{"formula": "hcp Hf", "case": "under 4.5 GPa pressure", "xc": "PET-OMAD-S (machine-learned potential)", "lowest optical phonon at the zone centre (negative if imaginary) [cm⁻¹]": 75.58, "mean linear thermal expansion coefficient at 300 K [10⁻⁶/K]": 6.893, "mean Grüneisen parameter at 300 K": 1.170, "heat capacity at constant pressure at 300 K [J/(mol K)]": 24.60, "entropy at 298.15 K [J/(mol K)]": 44.42, "lab value": "Hf (P63/mmc) at ambient pressure: linear thermal expansion coefficient = 5.9 10⁻⁶/K (polycrystal, 298 K, CRC Handbook value), Grüneisen parameter = 0.98; Hf (hcp, P63/mmc) at ambient pressure: heat capacity = 25.7 J/(mol K) (298 K, commercially pure, 0.2-3% Zr); Hf (α hexagonal, P63/mmc) at ambient pressure: standard entropy = 43.6 J/(mol K)"}
{"formula": "orthorhombic TiNb2Ge2", "sg": "No. 26", "case": "element: Ge", "xc": "a learned potential, harmonic, at constant volume, on a structure that the potential relaxed and DFT didn't", "harmonic heat capacity at 298 K by a learned potential [J/(mol K)]": 114.5}
{"formula": "monoclinic NaCo2O4", "sg": "No. 12", "case": "double counting: following, kelvin: 600", "xc": "PBEsol+DMFT at 600 K", "magnetic ions' share of the states at the poorer edge of the gap by DMFT, taken as 0 if there is no gap or a wide band sets it [%]": 0.0, "electronic heat capacity coefficient by DMFT [mJ/(mol K²)]": 21.0, "lab value": "NaCo2O4 (P63/mmc): Sommerfeld coefficient = 49.98 mJ/(mol K²) (approximate value)"}
{"formula": "CsBiSe2", "sg": "R-3m", "xc": "PET-OMAD-S (machine-learned potential)", "entropy at 298.15 K [J/(mol K)]": 200.36}
{"formula": "rhombohedral BaTiO3", "sg": "No. 160", "xc": "PBEsol, harmonic, at constant volume", "harmonic heat capacity at 298 K by PBEsol [J/(mol K)]": 101.0, "lab value": "BaTiO3 (P4mm): heat capacity = 102.5 J/(mol K) (298 K)"}
{"formula": "rhombohedral Ho6WO12", "sg": "No. 148", "xc": "r2SCAN, quasi-harmonic to first order, at constant pressure, with the electrons' part, if any", "heat capacity at constant pressure at 300 K by r2SCAN [J/(mol K)]": 380}
{"formula": "tetragonal Cr2ReO6", "sg": "No. 136", "xc": "PET-OMat, quasi-harmonic to first order, at constant pressure, on a structure that the potential relaxed and DFT didn't", "heat capacity at constant pressure at 300 K by a learned potential [J/(mol K)]": 165.6}
{"formula": "Li3Ga2", "sg": "R-3m", "xc": "PET-OMAD-S (machine-learned potential)", "lowest optical phonon at the zone centre (negative if imaginary) [cm⁻¹]": 135.5, "mean linear thermal expansion coefficient at 300 K [10⁻⁶/K]": 30.02, "thermal expansion coefficient across the c axis at 300 K [10⁻⁶/K]": 28.56, "thermal expansion coefficient along the c axis at 300 K [10⁻⁶/K]": 32.93, "mean Grüneisen parameter at 300 K": 1.384, "heat capacity at constant pressure at 300 K [J/(mol K)]": 114.40}
{"formula": "OsSbAs", "sg": "Pmn21", "xc": "PBEsol, harmonic, at constant volume", "harmonic heat capacity at 298 K by PBEsol [J/(mol K)]": 70.2}
{"formula": "rhombohedral Ni3O2", "sg": "No. 166", "xc": "DFT-PBEsol", "lowest optical phonon at the zone centre (negative if imaginary) [cm⁻¹]": 178.4, "mean linear thermal expansion coefficient at 300 K [10⁻⁶/K]": 9.035, "mean Grüneisen parameter at 300 K": 0.872, "heat capacity at constant pressure at 300 K [J/(mol K)]": 102.35, "entropy at 298.15 K [J/(mol K)]": 123.85}
{"formula": "CaHF", "sg": "F-43m", "xc": "r2SCAN, quasi-harmonic to first order, at constant pressure", "heat capacity at constant pressure at 300 K by r2SCAN [J/(mol K)]": 52.5}
{"formula": "tetragonal HfZrN2", "sg": "No. 123", "xc": "PET-OMAD-S (machine-learned potential)", "mean linear thermal expansion coefficient at 300 K [10⁻⁶/K]": 6.296, "mean Grüneisen parameter at 300 K": 1.715, "heat capacity at constant pressure at 300 K [J/(mol K)]": 79.04, "entropy at 298.15 K [J/(mol K)]": 82.88}
{"formula": "Heusler YPd2In", "xc": "DFT-PBEsol", "lowest optical phonon at the zone centre (negative if imaginary) [cm⁻¹]": 80.92, "mean linear thermal expansion coefficient at 300 K [10⁻⁶/K]": 15.33, "mean Grüneisen parameter at 300 K": 2.503, "heat capacity at constant pressure at 300 K [J/(mol K)]": 102.04, "entropy at 298.15 K [J/(mol K)]": 175.04}
{"formula": "tetragonal Ta2Si", "sg": "No. 140", "xc": "PET-OMAD-S (machine-learned potential)", "lowest optical phonon at the zone centre (negative if imaginary) [cm⁻¹]": 97.11, "mean linear thermal expansion coefficient at 300 K [10⁻⁶/K]": 7.870, "mean Grüneisen parameter at 300 K": 1.901, "heat capacity at constant pressure at 300 K [J/(mol K)]": 68.85, "entropy at 298.15 K [J/(mol K)]": 94.41, "lab value": "standard entropy = 105.5 J/(mol K) (298 K)"}
{"formula": "Rh", "sg": "Fm-3m", "case": "at 20 GPa", "xc": "PET-OMAD-S (machine-learned potential)", "mean linear thermal expansion coefficient at 300 K [10⁻⁶/K]": 4.534, "mean Grüneisen parameter at 300 K": 1.816, "heat capacity at constant pressure at 300 K [J/(mol K)]": 23.10, "entropy at 298.15 K [J/(mol K)]": 26.79, "lab value": "Rh (Fm-3m) at ambient pressure: Grüneisen parameter = 2.23, standard entropy = 31.5 J/(mol K) (298.15 K, evaluated compilation); Rh (fcc (A1), Fm-3m) at ambient pressure: linear thermal expansion coefficient = 8.5 10⁻⁶/K (273 to 373 K); Rh (fcc, Fm-3m) at ambient pressure: heat capacity = 25.4 J/(mol K) (273 K)"}
{"formula": "tetragonal Ta4N5", "sg": "No. 87", "xc": "r2SCAN, harmonic", "ratio of the lowest phonon gap's upper edge to its lower (1 if there is no gap) by r2SCAN": 1.61, "zero-point energy by r2SCAN [meV per atom]": 68.9, "vibrational entropy at 298 K by r2SCAN [J/(mol K)]": 181.8}
{"formula": "tetragonal YRu2Ge2", "sg": "No. 139", "xc": "PET-OMAD-S (machine-learned potential)", "lowest optical phonon at the zone centre (negative if imaginary) [cm⁻¹]": 108.0, "mean linear thermal expansion coefficient at 300 K [10⁻⁶/K]": 8.731, "mean Grüneisen parameter at 300 K": 1.592, "heat capacity at constant pressure at 300 K [J/(mol K)]": 117.75, "entropy at 298.15 K [J/(mol K)]": 162.55}
{"formula": "tetragonal LuCo2", "sg": "No. 141", "case": "double counting: fixed, kelvin: 600", "xc": "PBEsol+DMFT at 600 K with a fixed double counting, paramagnetic", "paramagnet's gap by DMFT [eV]": 0.0, "mass enhancement by DMFT": 1.7, "electronic heat capacity coefficient γ by DMFT, per formula unit [mJ/(mol K²)]": 13.9, "paramagnet's largest lasting local moment along one axis by DMFT [μB]": 0.4, "largest instantaneous local moment along one axis by DMFT [μB]": 1.51, "lab value": "LuCo2 (Fd-3m): band gap = 0 eV (a metal, no gap), Sommerfeld coefficient = 26.55 mJ/(mol K²) (zero field, at 0 K, low-temperature heat capacity)"}
{"formula": "monoclinic Ca2PdCu2Zn4", "sg": "No. 12", "xc": "PET-OMat, quasi-harmonic to first order, at constant pressure (on a structure that the potential relaxed and DFT didn't)", "heat capacity at constant pressure at 300 K by a learned potential [J/(mol K)]": 224.1}
{"formula": "monoclinic Li5BC2", "sg": "No. 12", "xc": "a learned potential, harmonic, at constant volume, on a structure that the potential relaxed and DFT didn't", "harmonic heat capacity at 298 K by a learned potential [J/(mol K)]": 139.2}
{"formula": "hexagonal Cs2RbKO4", "sg": "No. 187", "case": "temperature: 300", "xc": "PET-OMAD, anharmonic (SCPH), at 300 K (on a structure that the potential relaxed and DFT didn't)", "volume at 300 K by SCPH in a learned potential [Å³ per atom]": 22.47, "vibrational entropy at 300 K by SCPH in a learned potential [J/(mol K)]": 303.2}
{"formula": "cubic Nd3AlN", "sg": "No. 221", "xc": "PBEsol, quasi-harmonic to first order, at constant pressure, with the electrons' part, if any", "heat capacity at constant pressure at 300 K by PBEsol [J/(mol K)]": 118.0}
{"formula": "tetragonal CuAl3", "sg": "No. 123", "xc": "PET-OMAD-S (machine-learned potential)", "entropy at 298.15 K [J/(mol K)]": 115.84}
{"formula": "TiAl3-type Pd3Tl", "xc": "a learned potential, harmonic, on a structure that the potential relaxed and DFT didn't", "ratio of the lowest phonon gap's upper edge to its lower (1 if there is no gap) by a learned potential": 1, "zero-point energy by a learned potential [meV per atom]": 23.5, "vibrational entropy at 298 K by a learned potential [J/(mol K)]": 158.0}